We ran r2SCAN on Rb2AuCuSe2 in C2/m, #12 (+1% uniaxial strain along [001]) and found that its calculated VBM–CBM gap is 1.71 eV.

When Sr3Ga2As4 in C2/c is calculated with derived from AMSET without the carriers' screening of phonons (r²SCAN's bands fitted to HSE06's, with spin-orbit coupling), and from the phonons' Boltzmann equation (r²SCAN+rVV10), the p-type zT_max at 600 K with κ_lat extrapolated from 300 K is 0.217.

When CrFe3 in Immm, #71 is calculated with r2SCAN, the average imaginary part of the interband relative permittivity (800–2500 nm) is 40.

We ran r²SCAN with HSE06 band edges on magnesium substituting for gallium in chalcopyrite Ga0.5Al0.5As (in the growth that favours it most) and found that its formation energy in the 0 charge state with the Fermi level at the valence band maximum is 1.18 eV and its formation energy in the -1 charge state with the Fermi level at the valence band maximum is 1.23 eV.

When C18H14N8 in P-1 is calculated with HSE06, the calculated VBM–CBM gap is 4.11 eV.

We ran r²SCAN+SOC on holes in Sr2NH in R-3m (remark: The holes are so heavy that they may hop rather than move in bands, which the calculation assumes) and found that its max. power factor/τ (T = 300 K) is 18 ×10¹⁰ W/(m K² s), its max. power factor/τ (T = 600 K) is 22 ×10¹⁰ W/(m K² s) and its max. power factor/τ (T = 900 K) is 24 ×10¹⁰ W/(m K² s).

When Ca3EuTi4O12 in Pm, #6 is calculated with HSE06, the calculated VBM–CBM gap is 0.44 eV.

When Ag2InGeS4 in I-4, #82 is calculated with r2SCAN, the D(E_F) is 0.42 per eV per atom.

We ran r2SCAN on BaSi2 in P6/mmm, #191 and found that its unit cell dimension a is 4.118 Å, its cell parameter along the c axis is 5.116 Å, its theoretical density is 4.277 g/cm^3, its mean NN distance is 2.749 Å, its shortest Si nearest-neighbour distance is 2.378 Å and its longest Si bond length in the first coordination shell is 2.378 Å. In the lab, BaSi2 (P6/mmm) shows a = 4.39, c = 4.83 Å (diffraction). In the lab, BaSi2 (orthorhombic BaSi2 type, Pnma) shows a density of 3.68 g/cm³.

We ran r2SCAN on a neutral vacant copper site in Cu5Ag2 in C2/m, #12 (site 4i at 0.46 0 0.28, Cu-rich) and found that its defect formation energy is 0.85 eV.

When C8H26Al2N4 in P-1, #2 (at 4.5 GPa) is calculated with DSH, the calculated min. direct gap is 7.066 eV.

We ran r²SCAN+rVV10 on YbOCl in R-3m, #166 (at 600 K) and found that its phonon thermal conductivity in the a direction inside one 100 nm grain is 6.4 W m⁻¹ K⁻¹, its intragranular κ_lat along the b axis (grain size 100 nm) is 6.4 W m⁻¹ K⁻¹ and its single-grain lattice thermal conductivity κ_l (c axis, 100 nm grain) is 0.40 W m⁻¹ K⁻¹.